With HSE06, we obtain for GaInNi6N in F-43m, #216 a calculated band gap of 0.0 eV.
With HSE06, we obtain for GaNi2Se2S in Cc, #9 a calculated band gap of 0.8 eV.
With HSE06, we obtain for TiV3N4 in Pm-3m a calculated band gap of 0.0 eV.
With HSE06, we obtain for MoP2 in Cmc21, #36 (strained +4.5% in shear between [001] and [010]) a calculated band gap of 0.0 eV. As measured, unstrained MoP2 (orthorhombic Cmc21) has a band gap of 0 eV (metallic, no gap).
With HSE06, we obtain for AgCSO3F3 in R-3, #148 a calculated band gap of 4.7 eV.
Calculations on MoV2Si2 in P4/mbm, #127 with r²SCAN yield a calculated band gap of 0.0 eV.
With dielectric-dependent hybrid r²SCAN, we obtain for AlP in F-43m, #216 a calculated band gap of 2.6 eV. As measured, it has a band gap of 2.5 eV (sphalerite, 298 K).
With HSE06, we obtain for V2B in I4/mcm, #140 (P = 10 GPa) a calculated band gap of 0.0 eV.
With MS2, we obtain for spinel TiS2 (biaxially strained by +2% in the (110) plane) a calculated band gap of 0.0 eV. In experiments on unstrained TiS2 (1T, P-3m1), the band gap is 0.17 eV.
With r²SCAN, we obtain for In4AuMg5 in P4/mmm, #123 a calculated band gap of 0.0 eV.
Calculations on monoclinic WZnO4 with HSE06 yield a calculated band gap of 4.4 eV.
Calculations on CsClF6 in R-3m with HSE06 yield a calculated band gap of 4.4 eV.
With HSE06, we obtain for Ba2MgMoO6 in Fm-3m a calculated band gap of 3.5 eV. Experiment gives Ba2MgMoO6 (Fm-3m) a band gap of 2.7 eV (powder, diffuse reflectance).
With r²SCAN, we obtain for W4TiSi10 in I4/mmm, #139 a calculated band gap of 0.0 eV.
Calculations on SnSrS2 in Pmc21, #26 with HSE06 yield a calculated band gap of 0.9 eV.
With HSE06, we obtain for Bi2Sr5 in C2/c, #15 a calculated band gap of 0.0 eV.
Calculations on BaCuFeCmO5 in P4mm, #99 with HSE06 yield a calculated band gap of 2.4 eV.
Calculations on MnV4Ta in F-43m, #216 with r²SCAN yield a calculated band gap of 0.0 eV.
Calculations on Y2GeNbN5 in Cmc21 with HSE06 yield a calculated band gap of 1.1 eV.
Calculations on a (11-20)-oriented surface of Al4P3As in P3m1, #156 (film 3.9 angstroms in thickness) with GW (G₀W₀@PBEsol) yield a calculated band gap of 3.7 eV.
Calculations on Al3NiTa2 in P63/mmc, #194 (P = 5 GPa) with HSE06 yield a calculated band gap of 0.0 eV.
With HSE06, we obtain for SnScKF6 in P3, #143 a calculated band gap of 5.8 eV.
With HSE06, we obtain for the random-alloy phase of La0.267Pb0.733S in Fm-3m, #225 (remark: The cell didn't keep the structure that is given, since its atoms lie 0.37 Å (rms) from their sites and it was strained by 5%, so its values are those of a distorted form) a calculated band gap of 0.4 eV.
Calculations on AcRa2SbO6 in R-3, #148 with HSE06 yield a calculated band gap of 5.0 eV.
With HSE06, we obtain for RuNa4N3 in Cc, #9 a calculated band gap of 1.8 eV.
With RS-DDH, we obtain for Zn2MgSe3 in I-4m2, #119 (biaxially strained by -1% in the (001) plane) a calculated band gap of 2.9 eV.
Calculations on V2ScNaO7 in C2, #5 with HSE06 yield a calculated band gap of 4.7 eV.
Calculations on Pr2CF2 in P-3m1, #164 with r²SCAN+rVV10 (remark: 4f levels left out) yield a calculated band gap of 1.0 eV.
With HSE06, we obtain for Ba2Ca2Sb2S in I4/mmm a calculated band gap of 1.1 eV.
Calculations on GeTiO4 in Cc (+2% biaxial strain in the (100) plane, other dimensions held) with HSE12 yield a calculated band gap of 6.8 eV.
With r²SCAN, we obtain for TaCO4 in P21/c, #14 a calculated band gap of 3.2 eV.
With rSCAN, we obtain for NbTaBa2O6 in P4/mmm, #123 (periodic 1/1 multilayer) a calculated band gap of 0.0 eV.